{"formula": "jamesonite FePb4Sb6S14", "xc": "r2SCAN0", "calculated E_gap [eV]": 2.8}
{"formula": "lonsdaleite Ge", "case": "+1.5% [0001]/[11-20] shear strain", "xc": "HSE", "calculated E_gap [eV]": 0.3}
{"formula": "BaTeSe2", "sg": "P4mm, #99", "xc": "HSE03", "calculated E_gap [eV]": 0.0}
{"formula": "ordered Ta2W0.5Mo0.5Ag", "sg": "Amm2, #38", "xc": "r²SCAN", "calculated E_gap [eV]": 0.0}
{"formula": "Mn2CsO4", "sg": "Pmmn, #59", "xc": "HSE", "calculated E_gap [eV]": 2.3}
{"formula": "IrScSi3", "sg": "I4mm, #107", "xc": "PBEsol+SOC", "calculated E_gap [eV]": 0.0}
{"formula": "Au4SrP2", "sg": "R-3m, #166", "xc": "HISS", "calculated E_gap [eV]": 0.0}
{"formula": "VCsP2O7", "sg": "P2_1/c, #14", "xc": "HSE", "calculated E_gap [eV]": 3.0}
{"formula": "(11-20)-oriented ordered AlAs0.5Sb0.5 surface", "sg": "P3m1, #156", "case": "8.3 Å slab", "xc": "r²SCAN", "calculated E_gap [eV]": 1.6}
{"formula": "Hf3S2SeTe3", "sg": "R3, #146", "case": "-1% (0001) biaxial strain", "xc": "mBEEF", "calculated E_gap [eV]": 0.0}
{"formula": "GaSbAs (24.4% As)", "sg": "F-43m, #216", "case": "configurationally random alloy", "xc": "HSE", "calculated E_gap [eV]": 0.8}
{"formula": "ordered Hg0.6Zn0.4Se", "sg": "Cm, #8", "case": "under uniaxial strain of +3% in the [100] direction", "xc": "HSE", "calculated E_gap [eV]": 0.5}
{"formula": "Pb2Sb2O7", "sg": "Ima2, #46", "xc": "DD-r2SCANH with spin-orbit coupling", "calculated E_gap [eV]": 3.8}
{"formula": "InPtPd2", "sg": "P4/mmm, #123", "xc": "r²SCAN", "calculated E_gap [eV]": 0.0}
{"formula": "ordered CdS0.25Te0.75", "sg": "R3m, #160", "case": "fixed Hg4STe3 cell", "xc": "HSE", "calculated E_gap [eV]": 1.1}
{"formula": "Zn2CdSSe2", "sg": "Cm, #8", "case": "+3% axial strain along [100] at fixed cross-section", "xc": "DD-r2SCANH", "calculated E_gap [eV]": 2.3}
{"formula": "Be3MgGeB3P3O18", "sg": "P-6c2, #188", "xc": "HSE", "calculated E_gap [eV]": 7.0}
{"formula": "Ga3ZnTi5", "sg": "P6_3/mcm, #193", "xc": "r²SCAN", "calculated E_gap [eV]": 0.0}
{"formula": "Ta2MnSe5", "sg": "Cmcm, #63", "xc": "HSE", "calculated E_gap [eV]": 0.0}
{"formula": "ordered CdS0.8Se0.2", "sg": "I4/m, #87", "case": "under uniaxial strain of +1% in the [001] direction", "xc": "vdW-DF-C09", "calculated E_gap [eV]": 0.0}
{"formula": "PuTm3Cs3S8", "sg": "R-3m, #166", "xc": "HSE", "remark": "4f levels left out", "calculated E_gap [eV]": 1.9}
{"formula": "Ag2Pt4MoTi", "sg": "P-4m2, #115", "xc": "HISS", "calculated E_gap [eV]": 0.0}
{"formula": "γ-GaSe", "case": "start: r²SCAN", "xc": "GW (G0W0@r2SCAN)", "calculated E_gap [eV]": 2.1, "measured": "band gap = 2.0 eV"}
{"formula": "Cd0.629Mg0.371Se", "sg": "F-43m", "case": "random alloy", "xc": "HSE", "calculated E_gap [eV]": 2.2}
{"formula": "A7 Sb", "xc": "HSEsol", "calculated E_gap [eV]": 0.0, "measured": "Sb (amorphous): band gap = 0.1 eV"}
{"formula": "C10H10Br2Cl4CoN2", "sg": "P-1", "xc": "HSE", "calculated E_gap [eV]": 3.4}
{"formula": "TaP4", "sg": "C2/c, #15", "xc": "HSE", "calculated E_gap [eV]": 0.0}
{"formula": "Zn4Au2Cu3", "sg": "C2/m, #12", "xc": "r²SCAN", "calculated E_gap [eV]": 0.0}
{"formula": "In2MnBr6Cl2", "sg": "C2/m, #12", "xc": "HSE", "calculated E_gap [eV]": 3.4}
{"formula": "SnGa2Sc6", "sg": "Immm, #71", "xc": "r²SCAN", "calculated E_gap [eV]": 0.0}
{"formula": "NiFeYbGe2", "sg": "I-4m2, #119", "xc": "r²SCAN", "calculated E_gap [eV]": 0.0}
{"formula": "CuNi3CaB", "sg": "P6/mmm, #191", "xc": "r²SCAN", "calculated E_gap [eV]": 0.0}